Computed values

Within r²SCAN, the (10-10) surface of CoPd (space group P-3m1) (9.1 Å film) is found to have a mean distance to the nearest neighbour of 2.464 Å, a distance between the film's outermost nuclei of 8.931 Å and a shortest distance between two atoms of 2.331 Å. Within r2SCAN with HSE06 band edges, YGa6 on InGaAs2(001) (remark: this method failed its lab check) is found to have an electron barrier of -0.06 eV and a hole barrier of 0.58 eV. tetragonal Ba2 O8 Ti3 Y1 (space group P4/mmm, no. 123) was studied in r2SCAN+U, where its log moment slope with log volume equals 4.01 and its hydrostatic bulk modulus equals 132 GPa. trigonal Co2 Ge2 Hf1 Zn1 (space group P3̄m1, no. 164) was studied in MACE-MPA-0 (machine-learned potential), where its lowest optical phonon at the zone centre (negative if imaginary) equals 84.66 cm⁻¹. tetragonal aluminum phosphide (space group P4₂/mnm, no. 136) was studied in HSE, where its lowest optical phonon at the zone centre (negative if imaginary) equals 53.63 cm⁻¹. rhombohedral F2 La2 O1 Se1 (space group R3̄m, no. 166) was studied in r²SCAN, where its field gradient Vzz (O) equals -1.67 ×10²¹ V/m², its field gradient's asymmetry (O) equals 0.00, its quadrupole coupling size (O) equals 1.03 MHz, its highest NQR line (O) equals 0.310 MHz, its field gradient Vzz (Se) equals 1.69 ×10²¹ V/m² and its field gradient's asymmetry (Se) equals 0.00. Ni2O3 (space group C2/m) was studied in r2SCAN+U, where its bulk modulus equals 136 GPa. Within r²SCAN, EuIr4B4 (space group P42/n) is found to have a unscreened plasma energy of free electrons of 2.11 eV, a least unscreened plasma energy over polarisations of 1.12 eV, a lowest plasmon of 19.58 eV, a sunlight absorbed by an opaque piece of 51 %, a daylight through a 10 nm film of 26 % and a width of hyperbolic range of 0.00 eV. Within r2SCAN with spin–orbit coupling, hole carriers in tetragonal Ca1 Cu2 Si2 (space group I4/mmm, no. 139) (remark: The undoped crystal's own electrons and holes change the coefficient by 10 μV/K or more up to 10²¹ per cm³ at 300 K, up to 10²¹ at 600 K and up to 10²¹ at 900 K, and the second set's often at heavier doping and lower temperature too. Those values hang on the overlap, and on giving electrons and holes the same relaxation time. r2SCAN can close a real gap) is found to have a highest power factor over relaxation time (300 K) of 0.14 ×10¹⁰ W/(m K² s), a highest power factor over relaxation time (600 K) of 0.53 ×10¹⁰ W/(m K² s) and a highest power factor over relaxation time (900 K) of 1.1 ×10¹⁰ W/(m K² s). MoGe (space group P213) was studied in HSE, where its volume equals 15 Å³/atom. Within r²SCAN, tetragonal Pd1 Pt1 Rh1 W1 (space group P4mm, no. 99) is found to have a mean Bader basin volume (W) of 12.9 Å³, a mean Bader basin volume (Rh) of 15.0 Å³, a mean Bader basin volume (Pd) of 15.1 Å³ and a mean Bader basin volume (Pt) of 16.7 Å³. monoclinic As1 Fe1 Te1 (space group P2₁/c, no. 14) was studied in r²SCAN, where its highest polar longitudinal frequency equals 353 cm-1. Within r2SCAN and r2SCAN+rVV10, tetragonal indium(III) selenide (space group I4₁md, no. 109) (remark: signs depend on the cell's orientation) is found to have an electrons' part of the Pockels coefficient (r33) of -1.94 pm/V, an electrons' part of the Pockels coefficient (r51) of 0.49 pm/V and an electrons' part of the Pockels coefficient (r13) of 0.46 pm/V. Within r2SCAN+U shifted to the HSE06 gap, tetragonal Ca1 O9 V4 (space group P4/n, no. 85) is found to have a refractive index at long wavelengths of 1.98, an electronic permittivity of 3.93, a refractive index at 589 nm of 2.03, a birefringence at long wavelengths of 0.260, a birefringence at 589 nm of 0.272 and a Abbe number of 33. Measurements on Cu2V2O7 (C2/c) find a volume of 13.30 Å³/atom (diffraction). Within r²SCAN, monoclinic copper pyrovanadate (space group C2/c, no. 15) is found to have a volume of 12 Å³/atom. FrCsPtH2 (space group P4/nmm) was studied in SCAN+rVV10, where its volume equals 26 Å³/atom.